Simulation summary

Ba2UZrO6 [C2/m] by r2SCAN+U -> effective mass of electrons 2.90 m_0
BaZn2Si2O7 [Cmcm], P on Si's site by DFT-HSE06 -> transition level (+/-) above E$_{v}$ 4.99 eV, transition level (+/-) below E$_{c}$ 0.27 eV
Cu$_{5}$MnBr$_{12}$ [C2/m] by r2SCAN+U+rVV10 -> ΔH$_{f}$ -0.57 eV atom⁻¹
TlNbO(P$_{2}$O$_{7}$) [P2$_{1}$/c] by DFT-r2SCAN -> a-axis electron effective mass 1.8 m_0
Pd$_{3}$PtSi$_{4}$ [Pm] by DFT-r2SCAN -> ρ$_{calc}$ 8.758 g cm⁻³, mean nearest-neighbour (NN) spacing 2.429 Å, length of lattice vector a 5.569 Å, lattice constant b 3.515 Å, unit cell dimension c 6.070 Å, angle between the a and c axes of the conventional cell 90.03 degrees
Co$_{5}$Cu$_{7}$ [Cmmm] by DFT-r2SCAN -> volume 11.3 Å³ per atom
AuO$_{2}$F [C222$_{1}$] by HSEsol -> calculated direct band gap 2.160 eV
BaCo$_{2}$S$_{3}$ [Cmcm] by r2SCAN shifted to the HSE06 gap -> static index of refraction (electronic only) 2.55, ion-clamped dielectric constant 6.51, refractive index at 589 nm 2.91, long-wavelength refractive-index anisotropy 0.360, birefringence (λ = 589 nm) 0.575, absorption threshold for vertical transitions at α = 1 μm⁻¹ 2.44 eV
RbHB$_{2}$P$_{2}$O$_{9}$ [P2$_{1}$/c] by DFT-r2SCAN -> principal component of the electric field gradient at the rubidium site -2.06 ×10²¹ V/m², η$_{Q}$(Rb) 0.82, absolute value of the nuclear quadrupole coupling constant of rubidium 6.65 MHz, highest Rb NQR frequency 3.68 MHz, principal component of the electric field gradient at the hydrogen site 1.40 ×10²¹ V/m², η$_{Q}$(H) 0.22
ZnPt$_{3}$O$_{6}$(021) [Cmmm], terminated by 2 O over O, from the bulk band edges by DFT-r2SCAN -> VBM depth below vacuum 5.65 eV
Y$_{2}$Nb$_{3}$Si$_{4}$ [P2$_{1}$/c] by DFT-r2SCAN -> ⟨q$_{Bader}$⟩(Y) 1.56 e, ⟨q$_{Bader}$⟩(Nb) 0.75 e, ⟨q$_{Bader}$⟩(Si) -1.34 e
Heusler TiCo$_{2}$Al [Fm$\bar{3}$m] by DFT-r2SCAN -> electronic density of states near the Fermi level (within about 0.2 eV) 0.294 states/eV per atom, average electron speed at the Fermi level 4.328 10⁵ m/s, spin polarization near E$_{F}$ 98.97 %, largest local spin magnetic moment μ$_{spin}$ 0.818 μB; vs measured: ordered moment = 0.35 μB (for Co)